First-principles data

Experimentally, BiNaTe2 (alloy, Fm-3m) has a thermal conductivity of 0.64 W/(m K) (300 K). Boltzmann equation in PET-MAD, on a structure that the potential relaxed and DFT didn't predicts that BiNaTe2 (space group Fd-3m) (temperature: 300) has a Tr(κL)/3 at 300 K (BTE, ML interatomic potential) of 0.89 W m⁻¹ K⁻¹, a κph at 300 K along the most thermally conductive direction, from the BTE using a machine learning potential (MLP) of 0.89 W m⁻¹ K⁻¹, a lattice thermal conductivity along the least conductive direction at 300 K (BTE, machine-learned potential) of 0.89 W m⁻¹ K⁻¹, a κL anisotropy (max/min) at 300 K from the phonon BTE with an ML potential of 1.00, a mean lattice contribution to the thermal conductivity at 300 K with all elements monoisotopic (Boltzmann equation, machine-learnt potential) of 0.89 W m⁻¹ K⁻¹ and a phonon ⟨Γ/ω⟩ at 300 K (MLIP, BTE) of 6.04 %.
Boltzmann equation in PET-MAD, on a structure that the potential relaxed and DFT didn't predicts that InZn2AgS4 (space group I-4) (temperature: 300, grain: 20) has a Tr(κL)/3 at 300 K (BTE, ML interatomic potential) of 2.62 W m⁻¹ K⁻¹, a κph at 300 K along the most thermally conductive direction, from the BTE using a machine learning potential (MLP) of 2.85 W m⁻¹ K⁻¹, a lattice thermal conductivity along the least conductive direction at 300 K (BTE, machine-learned potential) of 2.16 W m⁻¹ K⁻¹, a κL anisotropy (max/min) at 300 K from the phonon BTE with an ML potential of 1.32, a mean lattice contribution to the thermal conductivity at 300 K with all elements monoisotopic (Boltzmann equation, machine-learnt potential) of 2.65 W m⁻¹ K⁻¹ and a phonon ⟨Γ/ω⟩ at 300 K (MLIP, BTE) of 1.90 %.